DFT results

r2SCAN gives tetragonal Zr₅Ni (P4/mmm, no. 123) a spectral extent of optical hyperbolicity of 0.00 eV and a ⟨ε_2^inter⟩ (800–2500 nm) of 59.

r2SCAN predicts that hexagonal HoNiP (P6₃/mmc, no. 194) has a reflectance at a wavelength of 450 nm of 32 %, a reflectance at a wavelength of 550 nm of 40 %, a reflectance at a wavelength of 633 nm of 54 % and a reflectance at a wavelength of 650 nm of 54 %.

HSE06 gives monoclinic C₁₅H₁₁F₃N₂O₂Pd (Cc, no. 9) a calculated E_g^dir of 3.66 eV and a calculated E_g^SOC of 3.23 eV.

r2SCAN predicts that orthorhombic HfTiAs (Pnma, no. 62) has a magnitude of the Ti spin magnetic moment with spin-orbit coupling of 0.26 Bohr magnetons.

r2SCAN predicts that hexagonal Zr₆Fe₉Al₂Si (P6₃/mcm, no. 193) has a net magnetization of 0.00 Bohr magnetons per atom.

r2SCAN predicts that vanadium incorporated on the niobium sublattice in monoclinic Nb₂Ni₇ (C2/m, no. 12) (12.5% V) has a D(E) averaged from about 0.4 eV below to about 0.4 eV above E_F of 0.883 states/eV per atom.

r2SCAN predicts that monoclinic Ti₄CuO₂ (C2/m, no. 12) has a heat of formation of -1.52 eV atom⁻¹.

r2SCAN gives ScNbAl2 (P4/mmm) a C11 of 164 GPa, a C12 of 88.0 GPa, a C13 of 94.9 GPa, a C33 of 135 GPa, a C44 of 109 GPa and a C66 of 65.0 GPa.

r2SCAN predicts that K4IrO4 (C2/m) (remark: without LO-TO splitting) has an ω_max(Γ) of 715 cm^-1.

r2SCAN+rVV10 gives a-C-H (33 at.% H, balance C, ρ = 2.654 g/cm³) (remark: a learned potential made the glass; the glass is under strong stress) a calculated pressure of 22.7 GPa.

HSEsol gives monoclinic K₂Gd₂Y₂O₃NI₅ (C2/m, no. 12) (remark: the magnetic order is undecided) a net magnetization of 0.00 Bohr magnetons per atom.

r2SCAN gives orthorhombic Li₃AlGeO₅ (Pna2₁, no. 33) a spontaneous electric polarisation (P_s) of 85.3 μC/cm2, a barrier height for polarisation switching, upper bound of 57.7 meV/atom, an upper bound on the polar well depth of 53.6 meV/atom, an upper bound on the ideal switching field of 30.2 MV/cm and an energy difference ΔE (non-polar reference minus polar structure) of 53.6 meV/atom.

the study of doping limits (r2SCAN, against HSE06's band edges) predicts that cubic Ba₂CaSeO₆ (Fm3̄m, no. 225) has an upper limit of the Fermi level under n-type doping, measured down from the CBM of 1.54 eV and an E_F − E_V at the p-type doping limit of 0.89 eV.

r2SCAN+rVV10 gives a silver (111)/bismuth oxide (010) stack an equilibrium interfacial distance d_0 of 2.52 Å.

HSE06+SOC gives rhombohedral Rb₅InPb₈ (R3̄m, no. 166) a Seebeck coefficient S_a of the undoped material at 300 K of -219 μV/K, a Seebeck coefficient S_a of the undoped material at 600 K of -73 μV/K, a S_c (undoped, 300 K) of -427 μV/K and a S_c (undoped, 600 K) of -190 μV/K.

r2SCAN+rVV10 and r2SCAN gives B1 rubidium chloride a position of the strongest infrared absorption band of 127 cm^-1, a maximum IR mode intensity of 153 km/mol, a sum of IR intensities of 153 km/mol and a highest polar LO phonon frequency of 179 cm^-1. When it is measured, the zone-centre LO phonon is 173 cm⁻¹ (infrared reflectivity oscillator fit).

r2SCAN+SOC predicts that positive charge carriers (holes) in orthorhombic PbZrS₃ (Pnma, no. 62) has a thermopower at 300 K for a doping level of 1e+18 cm⁻³ of 566 μV/K, a thermopower at 300 K for a doping level of 1e+19 cm⁻³ of 369 μV/K, a thermopower at 300 K for a doping level of 1e+20 cm⁻³ of 187 μV/K and a thermopower at 300 K for a doping level of 1e+21 cm⁻³ of 46 μV/K.

r2SCAN predicts that TiRu3O8 (Immm) (at 300 K) (remark: metallic, and in good metals electrons carry most of the heat; the lattice part leaves out scattering by electrons, so may be too high) has a κ_ph of 18 W/m-K, a k_L (no isotope scattering) of 18 W/m-K, a κ_lat (grain size 100 nm) of 10 W/m-K, a lattice thermal diffusivity of 6.2 mm²/s, a C_V/V of 2.90 MJ/(m³ K) and an anharmonic phonon linewidth as a percentage of phonon frequency (weighted by heat capacity) of 1.3.

r2SCAN gives tetragonal La₅Ga₂Ge (I4/mcm, no. 140) an ω_p of 1.76 eV, a Fermi velocity v_F (rms) of 2.24 ×10⁵ m/s, a resistivity–mean free path product (ρλ) of 38.2 ×10⁻¹⁶ Ω m², a ħω_p,min of 1.67 eV, an ω_p,max of 1.92 eV and a ρλ along the most favorable axis of 33.1 ×10⁻¹⁶ Ω m².

r2SCAN predicts that triclinic NiRhSe₆ (P1̄, no. 2) has an average volume of nickel atoms by Bader partitioning of 14.8 Å^3, an average volume of rhodium atoms by Bader partitioning of 15.2 Å^3 and an average volume of selenium atoms by Bader partitioning of 25.7 Å^3.

r2SCAN predicts that MgSc2HfO6 (R3) has an electronic part of the relative permittivity (ε_el) of 4.07, an ε_0 − ε_∞ of 12.5, an index of refraction of 2.02, a birefringence of 0.062, an optical reflectivity at photon energies below E_g of 0.114 and an optical polarizability of 14.0 Å³ per formula unit.

r2SCAN predicts that cubic Sc₇Bi (Fm3̄m, no. 225) has a CIE L* of 77, an a* value of 0.00, a CIELAB b* of 3 and a C*_ab of 3.

r2SCAN+rVV10 predicts that KNa2PSe4 (P-421c) has a closest P–Se contact distance of 2.22 Å, a closest Na–Se contact distance of 2.90 Å and a closest K–Se contact distance of 3.34 Å.

HSE06+SOC gives tetragonal Ag₂HgSiSe₄ (I4̄2m, no. 121) an intrinsic electrical conductivity in the a direction divided by the relaxation time at 600 K of 0.00078 ×10¹⁸ per Ω m s, an intrinsic electrical conductivity in the a direction divided by the relaxation time at 900 K of 0.030 ×10¹⁸ per Ω m s, an undoped conductivity σ along lattice vector c divided by scattering time τ at 600 K of 0.00052 ×10¹⁸ per Ω m s and an undoped conductivity σ along lattice vector c divided by scattering time τ at 900 K of 0.020 ×10¹⁸ per Ω m s.

PBEsol gives tetragonal GeS₂ (germanium disulfide) (I4̄2d, no. 122) a cell volume per atom of 23.4 A^3/atom. In experiments on it, the volume is 22.88 Å³/atom (diffraction).

r2SCAN+U gives Sr3ZnCoO6 (C2/c) a magnitude of the Co quadrupole coupling constant of 146 MHz and a maximum cobalt nuclear quadrupole resonance (NQR) frequency of 30.6 MHz.

r2SCAN gives SrMnNb2N4 (Cmcm) an average volume of strontium atoms by Bader partitioning of 14.7 Å^3, an average volume of manganese atoms by Bader partitioning of 8.9 Å^3, an average volume of niobium atoms by Bader partitioning of 11.3 Å^3 and an average volume of nitrogen atoms by Bader partitioning of 12.5 Å^3.

r2SCAN predicts that amorphous Zr86Sc14 oxide (remark: a learned potential made the glass) has a low-frequency dielectric constant of 23.251.

r2SCAN+U gives Zn2Al3CrO8 (R-3m) an electron mass m* in the basal (ab) plane of 1.7 m0 and an electron effective mass along the c axis of 1.2 m0.

r2SCAN+U predicts that monoclinic Rb₃PuO₄ (P2/c, no. 13) has an opposite-spin valence band edge below the VBM of 0.88 eV and a conduction band edge splitting ΔE_c between spin channels of 0.88 eV.

r2SCAN predicts that rhombohedral Y₂Zr₅N₈ (R3̄m, no. 166) has an elastic shear modulus of 103 GPa and a Young's modulus E of 264 GPa.

r2SCAN predicts that alpha-boron (R3̄m, no. 166) (+1.6% biaxial strain in the (11-20) plane) has a harmonic mean of the directional hole effective masses of 0.282 m0, a strain energy per atom of 6.171 meV/atom and an average in-plane stress (tensile positive) of 8.542 GPa. Measurements on unstrained B (β-rhombohedral, R-3m) find a hole mass of 1.8 m_e.